First-principles data

compound & functional & Hill-averaged Poisson ratio & isotropic aggregate V$_{P}$ [km s⁻¹] & speed of sound (shear waves, polycrystal) [km s⁻¹] & Debye temperature from elastic constants [K] & experiment \\
\hline
B1 InP & SOGGA & 0.309 & 4.846 & 2.548 & 312.4 & InP (F-43m): Poisson's ratio 0.292 (isotropic average of measured elastic constants), longitudinal speed of sound 5.16 km/s, transverse speed of sound 3.08 km/s; InP (sphalerite, F-43m): Debye temperature 424 K (200 K, calorimetric, from heat capacity at the stated temperature) \\